## thallium(I) chlorate (TlClO$_{3}$) in R3m
r²SCAN results
hydrostatic pressure coefficient of the energy gap: 68.5 meV/GPa
calculated derivative of the band gap with respect to ln V: -1.50 eV
calculated direct-gap volume deformation potential a$_{V}$: 0.34 eV
bulk modulus: 22.0 GPa

## Ag$_{3}$GeF$_{9}$ in C2/c
r²SCAN results
hydrostatic pressure coefficient of the energy gap: 13.9 meV/GPa
calculated derivative of the band gap with respect to ln V: -0.45 eV
calculated direct-gap volume deformation potential a$_{V}$: -0.38 eV
d ln M/d ln V: -0.19
bulk modulus: 32.4 GPa

## NH$_{4}$Li(H$_{2}$PO$_{4}$)$_{2}$ in P2$_{1}$/c
r2SCAN+rVV10 results
hydrostatic pressure coefficient of the energy gap: 112 meV/GPa
calculated derivative of the band gap with respect to ln V: -4.00 eV
calculated direct-gap volume deformation potential a$_{V}$: -4.24 eV
bulk modulus: 35.6 GPa

## Bi$_{3}$SbS$_{6}$ in Cmc2$_{1}$
r2SCAN+rVV10 results
hydrostatic pressure coefficient of the energy gap: -123 meV/GPa
calculated derivative of the band gap with respect to ln V: 4.30 eV
calculated direct-gap volume deformation potential a$_{V}$: 3.52 eV
bulk modulus: 34.9 GPa

## Sr$_{8}$AuAs$_{5}$ in I$\bar{4}$
r2SCAN+rVV10 results
hydrostatic pressure coefficient of the energy gap: -15.9 meV/GPa
calculated derivative of the band gap with respect to ln V: 0.63 eV
calculated direct-gap volume deformation potential a$_{V}$: 0.52 eV
bulk modulus: 39.4 GPa

## C$_{20}$H$_{16}$N$_{2}$O$_{8}$ in P$\bar{1}$
r2SCAN+rVV10 results
hydrostatic pressure coefficient of the energy gap: -50.0 meV/GPa
calculated derivative of the band gap with respect to ln V: 0.70 eV
calculated direct-gap volume deformation potential a$_{V}$: 0.58 eV
bulk modulus: 13.9 GPa

## Li$_{3}$SrMnN$_{3}$ in R$\bar{3}$
r²SCAN results
hydrostatic pressure coefficient of the energy gap: -9.5 meV/GPa
calculated derivative of the band gap with respect to ln V: 0.82 eV
calculated direct-gap volume deformation potential a$_{V}$: 0.60 eV
d ln M/d ln V: 0.77
bulk modulus: 86.4 GPa

## FeGa$_{2}$(PO$_{4}$)$_{3}$ in C2
r2SCAN+U results
hydrostatic pressure coefficient of the energy gap: 17.6 meV/GPa
calculated derivative of the band gap with respect to ln V: -0.62 eV
calculated direct-gap volume deformation potential a$_{V}$: -0.63 eV
d ln M/d ln V: 0.01
bulk modulus: 35.0 GPa

## Eu2Hf2O7 in Fd-3m
r²SCAN results
hydrostatic pressure coefficient of the energy gap: 10.5 meV/GPa
calculated derivative of the band gap with respect to ln V: -1.79 eV
calculated direct-gap volume deformation potential a$_{V}$: -1.79 eV
d ln M/d ln V: 0.21
bulk modulus: 170 GPa

## Y2MnFeO6 in P21/c
r2SCAN+U results
hydrostatic pressure coefficient of the energy gap: -15.4 meV/GPa
calculated derivative of the band gap with respect to ln V: 2.75 eV
d ln M/d ln V: 0.26
bulk modulus: 179 GPa

## LaCuZnAs$_{2}$ in P3m1
r²SCAN results
hydrostatic pressure coefficient of the energy gap: -24.2 meV/GPa
calculated derivative of the band gap with respect to ln V: 1.94 eV
calculated direct-gap volume deformation potential a$_{V}$: -2.38 eV
bulk modulus: 80.2 GPa

## Sr3ScRhO6 in R-3c
r²SCAN results
hydrostatic pressure coefficient of the energy gap: 16.4 meV/GPa
calculated derivative of the band gap with respect to ln V: -2.03 eV
calculated direct-gap volume deformation potential a$_{V}$: -2.17 eV
bulk modulus: 124 GPa

## MnAl$_{2}$Te$_{4}$ in P$\bar{4}$2m
r2SCAN+rVV10 results
hydrostatic pressure coefficient of the energy gap: -59.2 meV/GPa
calculated derivative of the band gap with respect to ln V: 2.13 eV
calculated direct-gap volume deformation potential a$_{V}$: 1.74 eV
d ln M/d ln V: 0.06
bulk modulus: 36.0 GPa

## Li13P4N10Cl3 in Fm-3m
r²SCAN results
hydrostatic pressure coefficient of the energy gap: 51.8 meV/GPa
calculated derivative of the band gap with respect to ln V: -3.76 eV
calculated direct-gap volume deformation potential a$_{V}$: -4.33 eV
bulk modulus: 72.6 GPa

## barium metatantalate (BaTa$_{2}$O$_{6}$) in P4/mmm
r²SCAN results
hydrostatic pressure coefficient of the energy gap: 13.8 meV/GPa
calculated derivative of the band gap with respect to ln V: -2.93 eV
calculated direct-gap volume deformation potential a$_{V}$: -2.24 eV
bulk modulus: 213 GPa

## rock-salt strontium monoselenide in Fm$\bar{3}$m
r2SCAN+rVV10 results
hydrostatic pressure coefficient of the energy gap: -44.7 meV/GPa
calculated derivative of the band gap with respect to ln V: 2.09 eV
calculated direct-gap volume deformation potential a$_{V}$: 1.78 eV
bulk modulus: 46.7 GPa
lab value: bulk modulus 45.2 GPa (powder)

## Bi(HSeO$_{3}$)(SeO$_{3}$) in Cc
r2SCAN+rVV10 results
hydrostatic pressure coefficient of the energy gap: -71.9 meV/GPa
calculated derivative of the band gap with respect to ln V: 1.75 eV
calculated direct-gap volume deformation potential a$_{V}$: 1.49 eV
bulk modulus: 24.4 GPa

## Hg$_{3}$Te$_{2}$Cl$_{2}$ in I2$_{1}$3
r2SCAN+rVV10 results
hydrostatic pressure coefficient of the energy gap: -118 meV/GPa
calculated derivative of the band gap with respect to ln V: 2.93 eV
calculated direct-gap volume deformation potential a$_{V}$: 2.39 eV
bulk modulus: 24.9 GPa

## MgV$_{2}$O$_{2}$(PO$_{4}$)$_{2}$ in P1
r2SCAN+U results
hydrostatic pressure coefficient of the energy gap: -7.9 meV/GPa
calculated derivative of the band gap with respect to ln V: 0.86 eV
calculated direct-gap volume deformation potential a$_{V}$: 0.70 eV
d ln M/d ln V: 0.33
bulk modulus: 108 GPa

## CsRb$_{2}$Au$_{3}$Sb$_{2}$ in R$\bar{3}$m
r2SCAN+rVV10 results
hydrostatic pressure coefficient of the energy gap: -88.8 meV/GPa
calculated derivative of the band gap with respect to ln V: 1.93 eV
calculated direct-gap volume deformation potential a$_{V}$: 0.31 eV
bulk modulus: 21.8 GPa

## MgCrO$_{3}$ in P$\bar{1}$
r2SCAN+U results
hydrostatic pressure coefficient of the energy gap: -4.1 meV/GPa
calculated derivative of the band gap with respect to ln V: 0.71 eV
calculated direct-gap volume deformation potential a$_{V}$: 0.70 eV
d ln M/d ln V: 0.40
bulk modulus: 176 GPa

## HgZn$_{2}$Se$_{3}$ in Cc
r2SCAN+rVV10 results
hydrostatic pressure coefficient of the energy gap: 48.6 meV/GPa
calculated derivative of the band gap with respect to ln V: -3.05 eV
calculated direct-gap volume deformation potential a$_{V}$: -3.05 eV
bulk modulus: 62.6 GPa

## dilithium cuprate (Li$_{2}$CuO$_{2}$) in C2/m
r²SCAN results
hydrostatic pressure coefficient of the energy gap: 7.5 meV/GPa
calculated derivative of the band gap with respect to ln V: -0.66 eV
calculated direct-gap volume deformation potential a$_{V}$: -0.57 eV
d ln M/d ln V: 0.04
bulk modulus: 88.3 GPa

## PrB3O6 in C2/c
r²SCAN results
remark: 4f levels left out
hydrostatic pressure coefficient of the energy gap: 45.1 meV/GPa
calculated derivative of the band gap with respect to ln V: -5.64 eV
calculated direct-gap volume deformation potential a$_{V}$: -5.90 eV
bulk modulus: 125 GPa